Simulation summary

## IrRhCoCu in P3m1, trigonal
PBEsol+DMFT results
γ: 43.92 mJ/(mol K²)

## VPt7 in Fm-3m, cubic, 4 GPa
PBEsol+DMFT results
γ: 45.680 mJ/(mol K²)

## delta-ZnAu2(CN)4
DFT (r2SCAN) results
S_vib at 50 K: 60 J/(mol K)
S_vib at 100 K: 122 J/(mol K)
S_vib at 200 K: 223 J/(mol K)
S_vib at 298 K: 300 J/(mol K)
S_vib at 600 K: 454 J/(mol K)
S_vib at 1000 K: 580 J/(mol K)

## Zn(HSO4)2 in P21/c, monoclinic
DFT (r2SCAN) results
CV at 50 K: 40 J/(mol K)
CV at 100 K: 87 J/(mol K)
CV at 200 K: 147 J/(mol K)
CV at 298 K: 188 J/(mol K)
CV at 600 K: 256 J/(mol K)
CV at 1000 K: 289 J/(mol K)

## ErCl3 in C2/m, monoclinic
r2SCAN+rVV10 results
S_vib at 50 K: 28.0 J/(mol K)
S_vib at 100 K: 62.8 J/(mol K)
S_vib at 200 K: 116.4 J/(mol K)
S_vib at 298 K: 152.8 J/(mol K)
S_vib at 600 K: 220.4 J/(mol K)
S_vib at 1000 K: 270.8 J/(mol K)
lab value: standard entropy = 175.1 J/(mol K) (298.15 K, quoted from Konings and Kovács's 2003 assessment)

## Ga2SbAs in I-42d
r2SCAN+rVV10 results
mean atomic volume Vat (T = 300 K): 25.49 Å3/atom
mass density at 300 K: 5.47 g/cm^3
B_static: 64 GPa
B(0 K): 63 GPa
B(300 K): 63 GPa
isobaric heat capacity at 300 K: 94.4 J/(mol K)

## Mg6MnGa2 in Cm
DFT (r2SCAN) results
energy above the ground-state hull: 85 meV atom⁻¹
cohesive energy per atom: 2.17 eV per atom
electronic density of states at the Fermi level N(EF): 0.49 per eV per atom
unrenormalised electronic heat capacity coefficient: 10.44 mJ/(mol K²)
ρ_calc: 3.20 g/cm^3

## Ce5CmP6 in C2/m
r2SCAN+rVV10 results
energy above the ground-state hull: 2 meV atom⁻¹
cohesive energy per atom: 5.65 eV per atom
electronic density of states at the Fermi level N(EF): 1.13 per eV per atom
unrenormalised electronic heat capacity coefficient: 3.21 ×10⁻⁴ k_B/K per atom
ρ_calc: 6.20 g/cm^3
total magnetization: 2.68 μB per formula unit